Simulation summary

V<sub>2</sub>As (Pmmn) (double counting: fixed, kelvin: 600) was studied in PBEsol+DMFT at 600 K with a fixed double counting, paramagnetic, where its paramagnet's gap by DMFT equals 0.0 eV, its mass enhancement by DMFT equals 1.7, its electronic heat capacity coefficient γ by DMFT, per formula unit equals 13.9 mJ/(mol K²), its paramagnet's largest lasting local moment along one axis by DMFT equals 0.8 μB and its largest instantaneous local moment along one axis by DMFT equals 2.07 μB.

Within r2SCAN, NiPtSn<sub>2</sub> (P-3m1) is found to have a formation energy of -0.43 eV per atom.

Within rev-vdW-DF2, rhombohedral Bi2Se3 (R-3m) is found to have a volume of 29.0 Å³ per atom. In the lab, it shows a volume of 28.38 Å³/atom (diffraction).

Li<sub>2</sub>CdGeSe<sub>4</sub> (I-42m) was studied in PBE, where its static dielectric constant equals 9.5.

LaTeI (Pmmn) was studied in r2SCAN+rVV10, where its magnetic moment equals 0.00 μB per atom.

KPt2N (P4/mmm) was studied in r2SCAN, where its volume equals 21.5 Å³ per atom.

Within r2SCAN, NiVO(PO<sub>4</sub>) (C2/c) is found to have a volume of 10.8 Å³ per atom.

Within PBEsol, the neutral Li interstitial in AgP<sub>2</sub> (P2<sub>1</sub>/c) (24-atom simulation cell, with respect to the elemental phases) is found to have a formation energy of 0.46 eV.

the C defect in Al<sub>16</sub>Ga<sub>30</sub>B<sub>2</sub>N<sub>48</sub> (−1.05% strain) was studied in HSE (32% exact exchange) with Kumagai-Oba charge correction, where its (+/−) depth equals 0.286 eV and its correlation energy U equals -0.189 eV.

ordered Ta<sub>0.5</sub>Nb<sub>0.5</sub>N (Pmma) was studied in PET-OMat-S (machine-learned potential), where its formation energy equals -1.09 eV per atom.

Within r2SCAN+rVV10, YAgTe2 (P-421m) is found to have a calculated band gap of 1.06 eV.

Within r2SCAN, BaLaOs<sub>2</sub>N<sub>4</sub> (I4/mmm) is found to have a volume of 15.2 Å³ per atom.

Within PBEsol, ordered Ti<sub>0.25</sub>Zr<sub>0.75</sub>N (P4/mmm) is found to have a volume of 11.3 Å³ per atom.

CsCu<sub>2</sub>As (Fd-3m) was studied in HSE06, where its calculated least direct gap equals 2.26 eV.

Ta<sub>2</sub>Cr<sub>3</sub>Fe (R-3m) was studied in PBEsol, where its volume equals 13.2 Å³ per atom.

LaMnO<sub>3</sub> (R-3c) was studied in r2SCAN, where its formation energy equals -3.01 eV per atom. As measured, LaMnO3 (Pnma) has a formation enthalpy of -2.954 eV/atom (298.15 K, experimental standard enthalpy).